First-principles data

When C14H11N3O4 [P2_1, monoclinic] is calculated with r2SCAN+rVV10, the energy above the hull (EAH) is 298 meV/atom, the cohesive energy is 5.16 eV atom⁻¹ and the density ρ is 1.57 g cm⁻³.

When neutral antisite Ge on the Sn sublattice (Ge_Sn) in Nb3Mo3SnGe [R3, rhombohedral] (32-atom cell, from the pure elements) is calculated with PET-MAD-S 1.6 (machine-learned potential), the formation energy is -0.75 eV.

When Na2BiCrF8 [Cmmm, orthorhombic] is calculated with r2SCAN+U, the magnitude of the spin contribution to the chromium magnetic moment in the presence of SOC is 2.38 μ_B and the total spin moment (SOC included) is 3.00 μB per formula unit.

We ran r2SCAN+rVV10 with HSE06 band edges on a vacant Bi site (Va_Bi) in BiIn2GaS6 [P2_1/m, monoclinic] and found that its (-/3-) thermodynamic transition level above the valence band edge is 1.44 eV and its (-/3-) thermodynamic transition level below the conduction band edge is 1.28 eV.

We ran r²SCAN on BeSiAsP [I2_12_12_1, orthorhombic] and found that its static dielectric constant κ is 10.2.

When a neutral Mn-on-Cr antisite in CrMn2InN [Cmmm] (30-atom cell) is calculated with PBEsol (remark: doubtful), the mean radial shift ⟨Δr⟩ of the defect's first neighbours (negative if inward) is -0.003 angstrom and the displacement d_max of the most displaced host atom is 0.025 angstrom.

Experiment gives Cu (Fm-3m) a plasma energy of 8.8 eV (Drude fit to optical data). We ran r²SCAN on Cu [P6/mmm, hexagonal] and found that its plasma frequency is 8.30 eV, its vF,rms is 10.3 ×10⁵ m/s, its ρλ is 7.46 ×10⁻¹⁶ Ω m², its smallest principal plasma frequency is 8.19 eV, its ωp,max is 8.36 eV and its ρ0λ along the best axis is 7.24 ×10⁻¹⁶ Ω m².

We ran r²SCAN on Ir3PdSi4 [Pm, monoclinic] and found that its Vzz(Pd) is 8.21 ×10²¹ V/m², its Pd-site field-gradient asymmetry parameter is 0.38, its absolute value of the nuclear quadrupole coupling constant of palladium is 131 MHz and its highest Pd NQR frequency is 38.3 MHz.

We ran r²SCAN on La2Mg3Cu9 [C222, orthorhombic] and found that its Vzz(La) is -6.02 ×10²¹ V/m², its La-site field-gradient asymmetry parameter is 0.04, its absolute value of the nuclear quadrupole coupling constant of lanthanum is 30.0 MHz and its highest La NQR frequency is 6.43 MHz.

When YScO3 (perovskite, Pnma) is measured, the density is 4.931 g/cm³ (from unit-cell volume). We ran r²SCAN on YScO3 [Ibca] and found that its density ρ is 4.51 g cm⁻³, its energy above the lowest-energy combination of other phases is 38 meV/atom and its cohesive energy is 7.16 eV atom⁻¹.

When Ga2Al2BP5 [R3m, rhombohedral] (+1% biaxial strain in the (10-10) plane) is calculated with GFN1-xTB (tight binding), the atomic volume is 20.2 A^3/atom.

We ran r2SCAN+rVV10 on an Ir(111)/paratellurite-structured TeO2(101) stack (remark: this method failed its lab check) and found that its W_sep is 1.03 J/m^2, its metal–substrate work of adhesion Wa (not exceeding 2σ_metal) is 1.03 J/m^2 and its contact angle (CA) is 130 °.

In the lab, TlCl (phase not stated) shows a hole mass of 0.98 m_e (transverse, polaron mass, 100 ellipsoid, at 5 K or lower, cyclotron resonance). We ran WC on B1 TlCl and found that its hole effective mass mh* harmonically averaged over directions is 0.408 m0.

We ran r²SCAN on Ti6O [P-31c, trigonal] and found that its pressure derivative of the highest mode frequency is 5.7 cm-1/GPa, its mode Grüneisen parameter of the highest-frequency phonon is 1.57, its minimum mode Grüneisen parameter for frequencies at or above 50 cm-1 is 0.0 and its B is 141 GPa.

We ran r²SCAN on Sr2FeNbO6 [C2/m, monoclinic] (remark: not the ground state; doubtful: it includes the strain energy of another functional's geometry) and found that its formation energy is -2.86 eV atom⁻¹.

We ran HSE06 + SOC on Pb2AuI7 [P-1, triclinic] and found that its electrical conductivity per relaxation time σ/τ of the undoped material at 600 K is 7e-05 ×10¹⁸ per Ω m s and its electrical conductivity per relaxation time σ/τ of the undoped material at 900 K is 0.0070 ×10¹⁸ per Ω m s.